Ge with 10% Si, doped with 10^20.47 cm⁻³ Ga, grown at 900 °C by HSE (25% exact exchange in Si, 33% in Ge) defect energies with mass action → log10 hole carrier concentration (cm-3) 20.47
Mn2Fe6O11 (P1) by r2SCAN+rVV10 → mass density 5.20 g/cm3, formation energy with respect to competing phases 82 meV/atom, cohesive energy 5.29 eV per atom
Ag2TeBr6 (R-3) by r2SCAN+rVV10, averaged at 300 K → avg. m_h* 2.62 m₀
Li2CaTeI2 (I4/mmm) by an optimally tuned hybrid (PBE-based) → tuned short-range exact-exchange mixing parameter 41.3 %, mean-square spread of the Wannier orbital chosen for optimal tuning 2.97 Å²
Li5GaSe4 (Pm) by HSEsol → computed E_g^dir 2.21 eV, mass density 3.67 g/cm3, formation energy with respect to competing phases 39 meV/atom; vs lab value: Li5GaSe4 (monoclinic Li5GaS4-type, P21/m): band gap 3.2 eV (powder, diffuse reflectance spectroscopy)
AgTlI2 (I4/mcm) by DFT-r2SCAN → volume 34.4 A^3/atom; vs lab value: volume 33.30 Å³/atom (diffraction)
Si2B15O13S9 (P-1) by r2SCAN+rVV10 → mass density 2.31 g/cm3, formation energy with respect to competing phases 38 meV/atom, cohesive energy 5.98 eV per atom
rutile ruthenium dioxide, +3% biaxial strain in the (001) plane by GFN1-xTB (tight binding) → volume 10.9 A^3/atom; vs lab value: unstrained RuO2 (P42/mnm): volume 10.45 Å³/atom (diffraction)
rock-salt TiC (Fm-3m) by AM05 (remark: without LO-TO splitting) → highest-frequency Γ mode without LO–TO splitting 546 1/cm
GaAl2P3 (I-4m2), +0.8% uniaxial strain along [001] by r2SCAN+D3(BJ) → volume 20.4 A^3/atom
ordered Zr0.5Ti0.5C (P4/mmm) by DFT-PBEsol → volume 11.4 A^3/atom
ThBiSb (P4/nmm) by PBEsol with the coupling to phonons → Sommerfeld coefficient 3.19 mJ/(mol K²)
CoAg2Cu (C2/m), (010) surface, 8.0 Å film by PW91 → density of states N(E) averaged over approximately E_F ± 0.2 eV 0.785 states/eV per atom, spin polarisation in the vicinity of the Fermi level -60.05 %, largest single-site spin moment (m_max) 1.812 μB
10^17.05 cm⁻³ Li-doped ZnSe from growth at 720 °C and anion share 1 by HSE (33% exact exchange) defect energies with mass action → log10 hole carrier concentration (cm-3) 16.93, log10 of the number of compensating elementary charges per cm³ 15.65, chemical-potential supersaturation -0.540 eV
L21 Ni2NbGa by DFT-r2SCAN → net spin moment 0.00 μB/atom
K3P7S19 (P1) by DFT-HSE06 → computed energy gap 2.71 eV
LiAlSi (F-43m) by DFT-r2SCAN → mass density 1.99 g/cm3, formation energy with respect to competing phases -102 meV/atom, cohesive energy 3.53 eV per atom
TlNi2S3 (Cmcm) by DFT-HSE06 → computed energy gap 0.00 eV
osmium diselenide (Pnnm) by DFT-PBEsol → volume 18.3 A^3/atom; vs lab value: OsSe2 (Pa-3): volume 17.52 Å³/atom (diffraction)
Hf2MnIr (P4/mmm) by DFT-r2SCAN → mass density 15.20 g/cm3, cohesive energy 6.35 eV per atom, total DOS at the Fermi energy 0.28 per eV per atom
CaMg2Sb2 (P-3m1) by rev-vdW-DF2 → mass density 3.91 g/cm3, formation energy with respect to competing phases -92 meV/atom; vs lab value: density 3.95 g/cm³ (Al2CaSi2 type, direct density measurement)
barium titanate (Cmc2_1) by DFT-r2SCAN → computed energy gap 2.56 eV; vs lab value: BaTiO3 (P4mm): band gap 3.4 eV
Mn3Fe6Ga3Ge2 (Cmcm) by DFT-r2SCAN → volume 13.6 A^3/atom
ordered MoS1.5Se0.5 (P2/m), 2D sheet, 2 layers by PBE+D3(BJ) → cleaving energy 0.54 J/m2
PrPd2In (Fm-3m) by DFT-r2SCAN → mass density 9.36 g/cm3, formation energy with respect to competing phases 83 meV/atom, total DOS at the Fermi energy 0.60 per eV per atom
2H-silicon carbide, -2.25% biaxial strain in the (10-10) plane by DFT-PBE (remark: without LO-TO splitting) → highest-frequency Γ mode without LO–TO splitting 873 1/cm; vs lab value: unstrained SiC (3C (zinc blende), F-43m): highest zone-centre phonon 797.5 cm⁻¹ (292 K, FTIR reflectance)
Rb2AgAuTe2 (P2/m) by DFT-r2SCAN → mass density 5.42 g/cm3, formation energy with respect to competing phases -7 meV/atom, cohesive energy 2.82 eV per atom
TaP2 (C2/m) by DFT-PBEsol → mass density 8.632 g/cm3, nearest-neighbor distance averaged over all atoms 2.445 Å, a-axis length 8.824 Å, cell length b 3.247 Å, c-axis length 7.473 Å, β angle of the conventional unit cell 119.2 deg; vs lab value: density 8.41 g/cm³ (NbAs2 type), a = 8.869, b = 3.269, c = 7.499 Å (single crystal, single-crystal X-ray diffraction, on the paper's own axes)
NaMgMnH6 (F-43m) by DFT-r2SCAN → mass density 2.32 g/cm3, cohesive energy 2.34 eV per atom
ZrNiAl (P-62m) by DFT-PBEsol → formation energy -0.67 eV per atom
Li2Mn3O4 (R-3m) by DFT-r2SCAN → volume 9.8 A^3/atom
CaTi2O2(AsO4)2 (Fdd2) by DFT-r2SCAN → volume 12.3 A^3/atom